First-principles data

formula, space group, functional, result, experimental value
Er-Mn compound Er6Mn23, Fm-3m, r2SCAN meta-GGA, energy above the ground-state hull 0.0 meV/atom; Fermi-level density of states 0.43 per eV per atom; Sommerfeld constant without mass enhancement 29.6 mJ/(mol K²); calculated density 7.46 g/cc; net magnetisation without the 4f contribution 34.83 μB per formula unit, -
Sc-Ag-Al compound Sc3Ag2Al4, C2/m, r2SCAN meta-GGA, energy above the ground-state hull 25 meV/atom; cohesive energy Ec 4.01 eV atom⁻¹; Fermi-level density of states 0.61 per eV per atom; Sommerfeld constant without mass enhancement 12.87 mJ/(mol K²); calculated density 4.53 g/cc, -
Y-Mg-Ni compound Y2MgNi, P4/mmm, r2SCAN meta-GGA, energy above the ground-state hull 34 meV/atom; cohesive energy Ec 3.86 eV atom⁻¹; Fermi-level density of states 0.67 per eV per atom; Sommerfeld constant without mass enhancement 6.32 mJ/(mol K²); calculated density 4.61 g/cc, -
Sr4IrAg, C2/c, r2SCAN meta-GGA, energy above the ground-state hull 42 meV/atom; cohesive energy Ec 3.06 eV atom⁻¹; Fermi-level density of states 0.56 per eV per atom; Sommerfeld constant without mass enhancement 7.92 mJ/(mol K²); calculated density 5.14 g/cc; formation energy with SOC -0.185 eV atom⁻¹, -
yttrium palladium silicide Y5Pd4Si6, Immm, r2SCAN meta-GGA, energy above the ground-state hull 0.0 meV/atom; cohesive energy Ec 5.35 eV atom⁻¹; Fermi-level density of states 0.25 per eV per atom; Sommerfeld constant without mass enhancement 8.8 mJ/(mol K²); calculated density 6.11 g/cc, -
GST-415 (Ge4SbTe5), Immm, r2SCAN+rVV10, energy above the ground-state hull 96 meV/atom; cohesive energy Ec 3.14 eV atom⁻¹; Fermi-level density of states 0.41 per eV per atom; Sommerfeld constant without mass enhancement 9.6 mJ/(mol K²); calculated density 6.46 g/cc; formation energy with SOC 0.020 eV atom⁻¹, -
scandium gold silicide Sc2AuSi3, Fmmm, r2SCAN meta-GGA, energy above the ground-state hull 39 meV/atom; cohesive energy Ec 4.90 eV atom⁻¹; Fermi-level density of states 0.33 per eV per atom; Sommerfeld constant without mass enhancement 4.74 mJ/(mol K²); calculated density 5.81 g/cc; formation energy with SOC -0.672 eV atom⁻¹, -
Nb-W-Pd compound NbWPd, P4/nmm, r2SCAN meta-GGA, energy above the ground-state hull 61 meV/atom; cohesive energy Ec 6.35 eV atom⁻¹; Fermi-level density of states 0.50 per eV per atom; Sommerfeld constant without mass enhancement 3.57 mJ/(mol K²); calculated density 13.06 g/cc; formation energy with SOC -0.178 eV atom⁻¹, -
SrSn4, Cmcm, r2SCAN meta-GGA, energy above the ground-state hull 69 meV/atom; cohesive energy Ec 3.26 eV atom⁻¹; Fermi-level density of states 0.46 per eV per atom; Sommerfeld constant without mass enhancement 5.45 mJ/(mol K²); calculated density 6.44 g/cc; formation energy with SOC -0.293 eV atom⁻¹, "Sommerfeld coefficient 9.7 mJ/(mol K²) (roughly, from the low-temperature heat capacity, on a single crystal)"
lanthanum promethium copper sulfide La2PmCuS5, Cmc2_1, r2SCAN meta-GGA, energy above the ground-state hull 21 meV/atom; Fermi-level density of states 0.02 per eV per atom; Sommerfeld constant without mass enhancement 0.45 mJ/(mol K²); calculated density 5.27 g/cc, -
MnTeO2, R-3m, r2SCAN+U, energy above the ground-state hull 190 meV/atom; Fermi-level density of states 0.28 per eV per atom; Sommerfeld constant without mass enhancement 2.64 mJ/(mol K²); calculated density 6.13 g/cc; formation energy with SOC -1.316 eV atom⁻¹, -
TiVFe2, Fm-3m, r2SCAN meta-GGA, energy above the ground-state hull 36 meV/atom; cohesive energy Ec 4.81 eV atom⁻¹; Fermi-level density of states 0.65 per eV per atom; Sommerfeld constant without mass enhancement 6.12 mJ/(mol K²); calculated density 6.65 g/cc, -
Mg-Pd-Zn compound MgPd4Zn3, P4/mmm, r2SCAN meta-GGA, energy above the ground-state hull 0.0 meV/atom; cohesive energy Ec 3.45 eV atom⁻¹; Fermi-level density of states 0.23 per eV per atom; Sommerfeld constant without mass enhancement 4.32 mJ/(mol K²); calculated density 9.38 g/cc, -
La6CoIn2C, R-3, r2SCAN meta-GGA, energy above the ground-state hull 83 meV/atom; cohesive energy Ec 4.41 eV atom⁻¹; Fermi-level density of states 0.71 per eV per atom; Sommerfeld constant without mass enhancement 16.7 mJ/(mol K²); calculated density 6.34 g/cc, -
Sr-Mg-Pd-Sn compound SrMgPdSn2, I-4m2, r2SCAN meta-GGA, energy above the ground-state hull 58 meV/atom; cohesive energy Ec 3.43 eV atom⁻¹; Fermi-level density of states 0.39 per eV per atom; Sommerfeld constant without mass enhancement 4.60 mJ/(mol K²); calculated density 6.05 g/cc; formation energy with SOC -0.601 eV atom⁻¹, -
Ba-Pd-Au-Bi compound Ba2Pd6AuBi, R-3, r2SCAN meta-GGA, energy above the ground-state hull 78 meV/atom; cohesive energy Ec 3.91 eV atom⁻¹; Fermi-level density of states 0.26 per eV per atom; Sommerfeld constant without mass enhancement 6.0 mJ/(mol K²); calculated density 9.39 g/cc; formation energy with SOC -0.462 eV atom⁻¹, -
RuRh2Pt, R-3m, r2SCAN meta-GGA, energy above the ground-state hull 16 meV/atom; cohesive energy Ec 5.74 eV atom⁻¹; Fermi-level density of states 0.93 per eV per atom; Sommerfeld constant without mass enhancement 8.76 mJ/(mol K²); calculated density 14.81 g/cc; formation energy with SOC -0.021 eV atom⁻¹, -
silver vanadium selenide AgV4Se8, F-43m, r2SCAN meta-GGA, energy above the ground-state hull 19 meV/atom; cohesive energy Ec 4.00 eV atom⁻¹; Fermi-level density of states 0.55 per eV per atom; Sommerfeld constant without mass enhancement 17.0 mJ/(mol K²); calculated density 5.65 g/cc, -
Fe2Rh3Cu, P4/mmm, r2SCAN meta-GGA, energy above the ground-state hull 8 meV/atom; cohesive energy Ec 5.10 eV atom⁻¹; Fermi-level density of states 0.40 per eV per atom; Sommerfeld constant without mass enhancement 5.64 mJ/(mol K²); calculated density 10.16 g/cc, -
K3Pu2VS6, C2/m, r2SCAN meta-GGA, energy above the ground-state hull 43 meV/atom; cohesive energy Ec 4.36 eV atom⁻¹; Fermi-level density of states 0.18 per eV per atom; Sommerfeld constant without mass enhancement 5.2 mJ/(mol K²); calculated density 4.70 g/cc; formation energy with SOC -1.740 eV atom⁻¹, -
copper silver germanide CuAg14Ge, Amm2, r2SCAN meta-GGA, energy above the ground-state hull 59 meV/atom; cohesive energy Ec 2.94 eV atom⁻¹; Fermi-level density of states 0.31 per eV per atom; Sommerfeld constant without mass enhancement 11.8 mJ/(mol K²); calculated density 10.08 g/cc, -
MnSi2, I4/mmm, r2SCAN meta-GGA, energy above the ground-state hull 39 meV/atom; cohesive energy Ec 4.39 eV atom⁻¹; Fermi-level density of states 0.17 per eV per atom; Sommerfeld constant without mass enhancement 1.23 mJ/(mol K²); calculated density 5.29 g/cc, MnSi2 (tetragonal): density 5.24 g/cm³
silver gold fluoride AgAuF2, R-3m, r2SCAN meta-GGA, energy above the ground-state hull 99 meV/atom; cohesive energy Ec 2.95 eV atom⁻¹; Fermi-level density of states 0.15 per eV per atom; Sommerfeld constant without mass enhancement 1.44 mJ/(mol K²); calculated density 9.27 g/cc; formation energy with SOC -0.925 eV atom⁻¹, -
Ni-Pt-Cu-Ga compound Ni2PtCu2Ga2, C2/m, r2SCAN meta-GGA, energy above the ground-state hull 75 meV/atom; cohesive energy Ec 4.34 eV atom⁻¹; Fermi-level density of states 0.46 per eV per atom; Sommerfeld constant without mass enhancement 7.56 mJ/(mol K²); calculated density 10.99 g/cc; formation energy with SOC -0.270 eV atom⁻¹, -
titanium germanide Ti3Ge2, P4/mbm, r2SCAN meta-GGA, energy above the ground-state hull 45 meV/atom; cohesive energy Ec 5.06 eV atom⁻¹; Fermi-level density of states 0.66 per eV per atom; Sommerfeld constant without mass enhancement 7.80 mJ/(mol K²); calculated density 6.00 g/cc, -
Zr-Nb-Ru compound ZrNb2Ru, Immm, r2SCAN meta-GGA, energy above the ground-state hull 56 meV/atom; cohesive energy Ec 6.52 eV atom⁻¹; Fermi-level density of states 0.52 per eV per atom; Sommerfeld constant without mass enhancement 4.88 mJ/(mol K²); calculated density 8.83 g/cc, -
Ca3Ge2Si2, C2/m, r2SCAN meta-GGA, energy above the ground-state hull 40 meV/atom; cohesive energy Ec 3.91 eV atom⁻¹; Fermi-level density of states 0.25 per eV per atom; Sommerfeld constant without mass enhancement 4.06 mJ/(mol K²); calculated density 3.29 g/cc, -
Cs3Ce3SnS8, R-3m, r2SCAN+rVV10, energy above the ground-state hull 58 meV/atom; cohesive energy Ec 4.68 eV atom⁻¹; Fermi-level density of states 0.81 per eV per atom; Sommerfeld constant without mass enhancement 28.8 mJ/(mol K²); calculated density 4.13 g/cc; formation energy with SOC -1.780 eV atom⁻¹, -
Mg-Ag compound Mg4Ag, I4/mmm, r2SCAN meta-GGA, energy above the ground-state hull 34 meV/atom; cohesive energy Ec 2.02 eV atom⁻¹; Fermi-level density of states 0.31 per eV per atom; Sommerfeld constant without mass enhancement 3.65 mJ/(mol K²); calculated density 3.30 g/cc, -
ScRhPtAu, Pmmm, r2SCAN meta-GGA, energy above the ground-state hull 12 meV/atom; cohesive energy Ec 5.48 eV atom⁻¹; Fermi-level density of states 0.75 per eV per atom; Sommerfeld constant without mass enhancement 7.12 mJ/(mol K²); calculated density 14.04 g/cc; formation energy with SOC -0.845 eV atom⁻¹, -
Ti2MnIr2AuAl2, P-4m2, r2SCAN meta-GGA, energy above the ground-state hull 80 meV/atom; cohesive energy Ec 5.41 eV atom⁻¹; Fermi-level density of states 0.30 per eV per atom; Sommerfeld constant without mass enhancement 5.60 mJ/(mol K²); calculated density 11.44 g/cc; formation energy with SOC -0.732 eV atom⁻¹, -
GaSn2Bi, I-42d, r2SCAN+rVV10, energy above the ground-state hull 52 meV/atom; cohesive energy Ec 3.08 eV atom⁻¹; Fermi-level density of states 0.09 per eV per atom; Sommerfeld constant without mass enhancement 0.80 mJ/(mol K²); calculated density 6.44 g/cc; formation energy with SOC 0.064 eV atom⁻¹, -